Measured properties

formula	volume of the unit cell (measured) [Å³]
C4HClN (P-1, Z = 4, 296 K, diffraction)	360.8
Ta4BTe8 (Pbam, Z = 2, diffraction)	657.8
C8H3O4Pb (C2/m, Z = 4, 298 K, diffraction)	723.6
Rb3As (Na3As type, P63/mmc, 8 atoms per cell)	340.9
TiPt3 (P-3m1, 28 atoms per cell, diffraction)	409.2
LiMn2O4 (Fd-3m, 56 atoms per cell, diffraction)	561.2
K2Re3S6 (C2/c, 88 atoms per cell, diffraction)	1886
Ni3Sb (cubic, Fm-3m, 16 atoms per cell)	221.4
LiFeO2 (I41/amd, Z = 4, X-ray powder diffraction)	143.3
Cs2UCrI2O12 (P21/c, 72 atoms per cell, 193 K, diffraction)	1331
Gd3NbS3O4 (Pna21, 44 atoms per cell, 293 K, diffraction)	715
UGa2 (AlB2 type, P6/mmm, 3 atoms per cell)	61.55
KEuSiS4 (P21, 14 atoms per cell, 170 K, diffraction)	344.9
PbBi2Te4 (R-3m, hexagonal axes, Z = 3, powder X-ray diffraction)	712.6
NiMnSb (C1_b half-Heusler, F-43m, 12 atoms per cell)	207.5
H10C5N2F2 (C2/c, Z = 4, 100 K, diffraction)	652.5
Pr (P63/mmc, 2 atoms per cell, diffraction)	69.02
Na2Tl (C2221, 48 atoms per cell, diffraction)	1447
Sr2NiMoO6 (I4/m, Z = 2, 295 K, neutron powder diffraction)	243
Ag (Fm-3m, 4 atoms per cell, 298 K)	68.24
NpAs (NaCl type, Fm-3m, 8 atoms per cell)	198.8
Rb2SeO4 (Pnma, Z = 4, diffraction)	537.1
YbNi2 (MgCu2 type (C15), Fd-3m, Z = 8)	357.8
KTlC4N4 (I41/a, 40 atoms per cell, 295 K, diffraction)	853.6